First-principles data

r2SCAN run on WC-type NbN (P-6m2) finished: volume per atom = 10.8 Å³/atom [experiment: volume = 10.44 Å³/atom (diffraction)]
r2SCAN run on Ag3CeF8 (No. 166) finished: volume per atom = 14.3 Å³/atom
SevenNet-0 (machine-learned potential) run on MgCdZnS3 (R3m) finished: volume per atom = 23.1 Å³/atom
r2SCAN run on LaCu0.125Ga0.875O3 (No. 167), random solid solution finished: volume per atom = 11.8 Å³/atom
HSE06 run on Cs2Hf3O8 (No. 12) finished: volume per atom = 18.4 Å³/atom
r2SCAN+rVV10 run on 6H-CdCsCl3 finished: volume per atom = 28.9 Å³/atom [experiment: volume = 29.21 Å³/atom (diffraction)]
LDA run on Al2TeSe4 (No. 87), -2% uniaxial strain along [110] finished: volume per atom = 24.3 Å³/atom
r2SCAN run on AuZr2C (No. 194) finished: volume per atom = 17.0 Å³/atom